Q: What does DFT (r2SCAN) give for Sr<sub>2</sub>LaCu<sub>9</sub> (space group R-3m)?
A: The mean Bader basin volume V<sub>Bader</sub> of Sr is 17.9 Å3, the mean Bader basin volume V<sub>Bader</sub> of La is 21.6 Å3 and the mean Bader basin volume V<sub>Bader</sub> of Cu is 16.6 Å3.

As measured, ZnO (P63mc) has a volume of 11.90 Å³/atom (293 K, diffraction).
Q: What does DFT (r2SCAN) give for B4 ZnO?
A: The average volume per atom is 11.9 Å^3/atom.

Q: What does DFT (r2SCAN) give for Bi<sub>2</sub>AlS<sub>4</sub>I (space group C2/m)?
A: The shortest S–neighbor distance in the first coordination shell is 2.359 Å and the d<sub>max</sub> from S to its first coordination shell is 2.673 Å.

Task: estimate the HSE06+SOC result for hole carriers in K<sub>6</sub>Si<sub>2</sub>O<sub>7</sub> (space group P2<sub>1</sub>/c) (remark: The holes are so heavy that they may hop rather than move in bands, which the calculation assumes).
Answer: thermoelectric power (TEP) at 300 K with doping of 1e+18 per cubic centimetre 755 μV/K, thermoelectric power (TEP) at 300 K with doping of 1e+19 per cubic centimetre 556 μV/K, thermoelectric power (TEP) at 300 K with doping of 1e+20 per cubic centimetre 358 μV/K and thermoelectric power (TEP) at 300 K with doping of 1e+21 per cubic centimetre 158 μV/K

Q: What does r2SCAN+rVV10 give for Y2SbSe (space group Pmmn)?
A: The ε″ (interband, 0.5 eV) is 13, the ε″ (interband, 0.75 eV) is 3.5, the ε″ (interband, 1 eV) is 1.8, the ε″ (interband, 1.25 eV) is 1.8, the ε″ (interband, 1.5 eV) is 2.1 and the ε″ (interband, 2 eV) is 4.0.

Task: estimate the hybrid DFT (HSE06) result for ZrP2S6 (space group P42/m).
Answer: calculated bandgap 2.50 eV

Task: estimate the DFT (r2SCAN) result for Li<sub>2</sub>(BH<sub>4</sub>)(NH<sub>2</sub>) (space group R-3).
Answer: E<sub>hull</sub> 17 meV per atom, atomisation energy per atom 3.27 eV atom⁻¹ and ρ 0.84 g/cm3

Measurements on V3Si (Pm-3n) find a bulk modulus of 176 GPa (300 K).
Q: What does PET-OMat-S (machine-learned potential) give for cubic V<sub>3</sub>Si?
A: The K<sub>0</sub> is 173 GPa.

Q: What does r2SCAN+U give for CoHf<sub>4</sub>(AsO<sub>4</sub>)<sub>6</sub> (space group R-3) (remark: the magnetic order is undecided)?
A: The magnetic moment per atom is 0.09 μB per atom.

Task: estimate the r2SCAN+rVV10 result for Tl3Sn2TaS6 (space group C2/m).
Answer: formation energy per atom -0.69 eV atom⁻¹

Q: What does DFT (r2SCAN) give for Cu<sub>3</sub>AuGaAl<sub>3</sub>O<sub>8</sub> (space group R-3m)?
A: The modulus of rigidity (G) is 83 GPa and the elastic modulus (E) is 218 GPa.

Q: What does DFT (r2SCAN) give for Fr<sub>3</sub>GeF<sub>7</sub> (space group P4/mbm)?
A: The E<sub>hull</sub> is 0.0 meV per atom, the ρ is 6.26 g/cm3 and the formation energy with SOC is -2.945 eV atom⁻¹.

Task: estimate the DFT-PBEsol result for BeHg4Se5 (space group I-4) (-2% biaxial strain in the (001) plane).
Answer: lowest zone-center optical phonon frequency (negative if imaginary) 26.24 cm⁻¹

Task: estimate the r2SCAN+rVV10 with HSE06 band edges result for the point defect Co<sub>Sn</sub> in Cd<sub>2</sub>SnSiAs<sub>4</sub> (space group I-4).
Answer: unpaired electron count at charge +1 0.00, unpaired electron count at charge 0 1, unpaired electron count at charge -1 2 and unpaired electron count at charge -2 3

Task: estimate the DFT (r2SCAN) result for Ti<sub>2</sub>V<sub>2</sub>Mo<sub>6</sub>ZnGe<sub>3</sub>C<sub>8</sub> (100) (space group Aem2).
Answer: fluorine adsorption energy calculated with the r²SCAN functional -0.50 eV

Task: estimate the hybrid DFT (HSE06) result for Cm(IO3)3 (space group P21/c).
Answer: calculated direct band gap 4.92 eV and calculated band gap with SOC 4.08 eV

In the lab, MnNiSi (Pnma) shows a saturation moment per atom of 0.773 μB (300 K, at 20 kOe).
Task: estimate the DFT (r2SCAN) result for Ni2In-type MnNiSi.
Answer: magnetic moment per atom 1.19 μB per atom

Task: estimate the DFT (r2SCAN) result for SrSbAsO6 (space group P312) (at 300 K).
Answer: a-axis phonon thermal conductivity κ<sub>ph</sub> 12 W m⁻¹ K⁻¹, b-axis lattice thermal conductivity 12 W m⁻¹ K⁻¹ and lattice thermal conductivity κ<sub>l</sub> in the c direction 5.4 W m⁻¹ K⁻¹

Task: estimate the DFT (r2SCAN) result for Ir<sub>2</sub>ZnAl (space group P4/mmm).
Answer: first-neighbor distance r(Ir–Al) 2.58 Å and first-neighbor distance r(Ir–Zn) 2.61 Å

Task: estimate the DFT (r2SCAN) result for ZrOsSi (101) (space group Pnma).
Answer: specific surface energy 2.14 J/m2

Task: estimate the DFT (r2SCAN) result for enargite-type Cu<sub>3</sub>PSe<sub>4</sub> (100) (top layer half a layer of Cu<sub>2</sub>Se<sub>2</sub>, then CuPSe<sub>2</sub>).
Answer: tensile surface stress τ averaged over in-plane directions 0.6 N/m

Q: What does r2SCAN+rVV10 give for MoTaS4 (space group P-6m2) (-1.5% uniaxial strain along [0001], other dimensions held)?
A: The near-Fermi-level density of states (DOS, window half-width ≈ 0.2 eV) is 0.390 states/eV per atom, the energy relative to the unstrained structure is 0.926 meV per atom and the σ<sub>uniaxial</sub> (tensile > 0) is -0.903 GPa.

Q: What does r2SCAN+rVV10 give for EuRe<sub>2</sub>O<sub>8</sub> (space group P-3m1)?
A: The V<sub>zz</sub>(Eu) is 10.2 ×10²¹ V/m², the (V<sub>xx</sub> − V<sub>yy</sub>)/V<sub>zz</sub> at the Eu site is 0.00, the absolute value of eQV_zz/h at the europium nucleus is 222 MHz, the position of the highest-frequency peak in the europium NQR spectrum is 66.7 MHz, the V<sub>zz</sub>(Re) is 12.6 ×10²¹ V/m² and the (V<sub>xx</sub> − V<sub>yy</sub>)/V<sub>zz</sub> at the Re site is 0.00.

Q: What does r2SCAN+rVV10 give for YCuTe<sub>2</sub> (space group P3m1) (T = 300 K)?
A: The cubic anharmonicity of the forces at classical thermal amplitudes as a percentage of the harmonic term is 22, the percent of heat-carrying phonon scattering due to four-phonon processes is 11 and the coherence contribution to lattice thermal conductivity in percent is 2.